formula, symmetry, case, method, remark, result, measured
VSe3, P21/m, -, r2SCAN+rVV10, -, "V rms displacement from equilibrium along a, ⟨u_a²⟩^(1/2), at 298 K 0.097 Å; rms vibrational amplitude of V in the b direction at 298 K 0.092 Å; rms thermal displacement of V atoms parallel to c at 298 K 0.101 Å; Se rms displacement from equilibrium along a, ⟨u_a²⟩^(1/2), at 298 K 0.116 Å; rms vibrational amplitude of Se in the b direction at 298 K 0.102 Å; rms thermal displacement of Se atoms parallel to c at 298 K 0.116 Å", -
Ca₂Cu₂Ga, "Immm, No. 71", -, r²SCAN, -, net magnetic moment μ 0.0 Bohr magnetons per atom, -
Pb₃Sn₃Se₄Te₂, "C2/m, No. 12", -, r²SCAN, -, average volume per atom 30 Å³ per atom, -
La₂Pd₃Al₅, "Ibam, No. 72", -, r²SCAN, -, ε2^inter(3 eV) 10; ε2^inter(5 eV) 8.1, -
KGd(SO₄)₂·H₂O, "P2₁/c, No. 14", -, r²SCAN, -, Gd magnetic moment 6.88 μB, -
Ta₅Cr₂, "R3̄m, No. 166", +1.5% biaxial strain in the (0001) plane, GGA-PBEsol, -, average volume per atom 16 Å³ per atom, -
Rb₂PdI₃Br, "Amm2, No. 38", -, r2SCAN+rVV10, -, effective mass of electrons 0.67 mₑ, -
amorphous Ge70Zr30 oxide, -, -, r2SCAN+rVV10, a learned potential made the glass, mass density 4.40 g cm⁻³, -
Cu3Ag, P63/mmc, -, r²SCAN, -, ⟨ε2^inter⟩ (800–2500 nm) 3.8, -
KHg₂InSe₄, "I222, No. 23", -, r²SCAN, -, average volume per atom 31 Å³ per atom, -
a-Te₀.₄Sb₀.₃₇Ge₀.₂₃, -, -, r2SCAN+rVV10, a learned potential made the glass; this method failed its lab check; its conductivities tend to be low, Allen–Feldman thermal conductivity κAF at T = 100 K 0.151 W/m-K; Allen–Feldman thermal conductivity κAF at T = 150 K 0.157 W/m-K; Allen–Feldman thermal conductivity κAF at T = 200 K 0.159 W/m-K; Allen–Feldman thermal conductivity κAF at T = 250 K 0.160 W/m-K; Allen–Feldman thermal conductivity κAF at T = 400 K 0.162 W/m-K; Allen–Feldman thermal conductivity κAF at T = 500 K 0.162 W/m-K, -
Cu₂GaSeS₂, "Cc, No. 9", -, r²SCAN, -, Bader volume averaged over Cu sites 13.6 Å^3; Bader volume averaged over Ga sites 13.3 Å^3; Bader volume averaged over Se sites 27.6 Å^3; Bader volume averaged over S sites 23.5 Å^3, -
Sr₂PdH₄, "I4/mmm, No. 139", -, LAK, -, average volume per atom 16 Å³ per atom, -
Pt on top of N-terminated diamond (110), -, -, r²SCAN, -, interfacial energy 7.60 J/m^2, -
Li₂LaInO₄, "I4̄2m, No. 121", -, r²SCAN, -, Bader volume averaged over Li sites 3.1 Å^3; Bader volume averaged over La sites 18.7 Å^3; Bader volume averaged over In sites 13.4 Å^3; Bader volume averaged over O sites 15.5 Å^3, -
Sr2SnS4, P21/c, -, r2SCAN+rVV10, -, Bader volume averaged over Sr sites 19.5 Å^3; Bader volume averaged over Sn sites 17.5 Å^3; Bader volume averaged over S sites 31.4 Å^3, -
La5RuGa2, Pbam, -, r²SCAN, -, elastic modulus c11 55.0 GPa; elastic modulus c12 35.1 GPa; elastic modulus c13 37.4 GPa; elastic modulus c22 66.9 GPa; elastic modulus c23 41.1 GPa; elastic modulus c33 80.1 GPa, -
Mg₂MnNb₂O₈, "C2/c, No. 15", -, r2SCAN+U, -, shear modulus 64 GPa; modulus of elasticity 166 GPa, -
ReCu₄In, "F4̄3m, No. 216", -, GGA-PBEsol, -, lowest ω_opt(Γ) (< 0 if imaginary) 73.02 cm^-1, -
TlIO₃, "R3m, No. 160", free holes, HSE06 + SOC, -, Seebeck coefficient α for a doping density of 1e+18/cm³ at 300 K 532 μV/K; Seebeck coefficient α for a doping density of 1e+19/cm³ at 300 K 334 μV/K; Seebeck coefficient α for a doping density of 1e+20/cm³ at 300 K 148 μV/K; Seebeck coefficient α for a doping density of 1e+21/cm³ at 300 K 68 μV/K, -
Sr₂ZnWO₆, "P2₁/c, No. 14", -, r2SCAN shifted to the HSE06 gap, -, static refractive index n(0) 2.08; ε∞ 4.33; refractive index at 589 nm 2.14; zero-frequency electronic birefringence Δn(0) 0.008; birefringence at a wavelength of 589 nm 0.008; Abbe number 28, -
CrAl, P4/nmm, -, r²SCAN, -, density of states at the Fermi level 0.36 per eV per atom, -
ZrSi5C6, P-4m2, -, GGA-PBEsol, -, average volume per atom 11 Å³ per atom, -
AgGaSeS, Cc, electrons, r2SCAN + SOC, -, maximum power factor divided by relaxation time at 300 K 1.5 ×10¹⁰ W/(m K² s); maximum power factor divided by relaxation time at 600 K 4.1 ×10¹⁰ W/(m K² s); maximum power factor divided by relaxation time at 900 K 7.2 ×10¹⁰ W/(m K² s), -
K₆HBr₅, "C2/m, No. 12", -, r2SCAN+rVV10, -, average volume per atom 33 Å³ per atom, -
SnSSe, "C2/m, No. 12", "isolated sheet, 1 layer", r2SCAN+D3(BJ), -, calculated band gap Eg 1.2 eV, "SnSSe (alloy, P-3m1): band gap = 1.59 eV (nanostructure, diffuse reflectance)"
BiTe, P-3m1, at 300 K, r2SCAN+rVV10, -, frequency at 50% cumulative lattice thermal conductivity 29 cm^-1; frequency at 90% cumulative lattice thermal conductivity 79 cm^-1, -
Mg₃ZnSn₃, "Cmmm, No. 65", -, r²SCAN, -, Bader volume averaged over Mg sites 7.5 Å^3; Bader volume averaged over Zn sites 28.5 Å^3; Bader volume averaged over Sn sites 37.5 Å^3, -
GeTe₂, "P2₁/c, No. 14", at 1.5 GPa, HSE06+D3(BJ), -, DOS near EF (about ±0.4 eV) 0.118 states/eV per atom, -
Y₃Pt₃Al, "Cmcm, No. 63", -, r²SCAN, -, worst-axis resistivity scaling figure of merit ρ0 × λ 37.3 ×10⁻¹⁶ Ω m², -
LaAuIn, "P6̄2m, No. 189", -, r²SCAN, -, density of states at the Fermi level 0.44 per eV per atom, -
Rb₂ZrW₃O₁₂, "C2, No. 5", -, r2SCAN shifted to the HSE06 gap, -, lowest photon energy with direct absorption coefficient α_dir ≥ 1 μm⁻¹ 4.66 eV; calculated optical absorption onset relative to Eg 0.25 eV; lowest photon energy with direct absorption coefficient α_dir ≥ 10 μm⁻¹ 5.15 eV; direct-transition absorption coefficient α(589 nm) 0.00 per μm; limiting efficiency of a 0.5-micrometre-thick solar cell based on the direct absorption spectrum 0.0 %, -